First-principles data

CaLaGaO4 (Cmc2_1, no. 36)
functional: r²SCAN
low-frequency dielectric constant: 27
measured: CaLaGaO4 (alloy, I4/mmm): static permittivity = 19.5 (microwave dielectric measurement)

BeSO4 (I-4, no. 82), (001) biaxial strain, ε = +2.4%
functional: HSE06@PBE
calculated energy gap: 8.9 eV

Sn4O(PO4)2 (I-4)
functional: HSE
calculated energy gap: 3.1 eV

MnMo2O6 (Pnnm, no. 58)
functional: r²SCAN+U
E_form: -2.0 eV/atom

ordered Ba1.5Sr0.5TiReO6 (I-42d, no. 122)
functional: r²SCAN
energetic preference for ferromagnetism over the lowest-lying alternative ordering: -208 meV per magnetic atom

inverse perovskite Sc3InN
functional: r²SCAN
modulus of rigidity: 89 GPa
elastic modulus (E): 212 GPa

ReTeS (F-43m)
functional: r²SCAN
B0: 80 GPa

hexagonal Na3Sb (P6_3/mmc, no. 194), (0001) biaxial strain, ε = +1%
functional: r²SCAN
calculated smallest valence-to-conduction band gap at the same k-point: 0.967 eV
measured: Na3Sb (hexagonal, P63/mmc): band gap = 1.1 eV (n-type photocathode)

MgPd2Pb (Fm-3m, no. 225)
functional: GGA-PBEsol
magnetic moment per atom: 0.0 Bohr magnetons per atom

LiH2Cl3 (C2/c, no. 15)
functional: r²SCAN
magnetic moment per atom: 0.0 Bohr magnetons per atom

Na2SO4 (I-4)
functional: HSE
calculated minimum vertical gap between the valence and conduction bands: 7.24 eV

WSe2:Ta ([Ta] = 10^19.4 cm⁻³, growth temperature 1000 °C, anion share 0.6)
functional: VASP (PBEsol with hybrid band edges)
remark: in holes, at the solubility limit
base-10 logarithm of the doping limit per cm³: 20.76

Ba2PdSn (Amm2)
functional: r²SCAN
E_form: -0.7 eV/atom

c-BP, under 6 GPa
functional: GLLB-SC
conduction-band effective mass: 0.31 m0
measured: BP (zincblende, F-43m) at ambient pressure: electron mass = 0.67 m_e (300 K)

SrMg2P2 (P-3m1, no. 164)
functional: LAK
average volume per atom: 23 Å³/atom

ScZrAsTe (P6_3mc, no. 186)
functional: r²SCAN
density: 6.23 g cm⁻³
cohesive energy: 5.09 eV/atom
total DOS at the Fermi energy: 0.304 per eV per atom

CaCrSiO5 (C2/c, no. 15), transition: Curie
functional: r²SCAN linear response
linear-response Curie–Weiss temperature ΘCW: 657 K

Fe3Co4Ir (Im-3m)
functional: r²SCAN
magnetic moment per atom: 2.2 Bohr magnetons per atom

LaCoN (P42/mmc)
functional: r²SCAN
density: 7.05 g cm⁻³
formation energy ΔEcp relative to the most competing phases: 164 meV atom⁻¹
cohesive energy: 5.33 eV/atom
total DOS at the Fermi energy: 0.26 per eV per atom

SrMnHf2O6 (Pmc21)
functional: r²SCAN+U
density: 7.76 g cm⁻³
formation energy ΔEcp relative to the most competing phases: 58 meV atom⁻¹

CuTcO4 (I-4)
functional: DD-r²SCANH with spin-orbit coupling
excess of the smallest direct bandgap over the fundamental bandgap at the DD-r2SCANH level: 0.00 eV

Fe4O5 (C2/m, no. 12)
functional: r²SCAN+U
E_form: -1.6 eV/atom

BeZn2S3 (P3m1)
functional: PET-OMat-S+D3(BJ) (machine-learned potential)
remark: without LO-TO splitting
ω_max(Γ): 596 cm-1

BPO4 (Pc, no. 7)
functional: PBE0
magnetic moment per atom: 0.0 Bohr magnetons per atom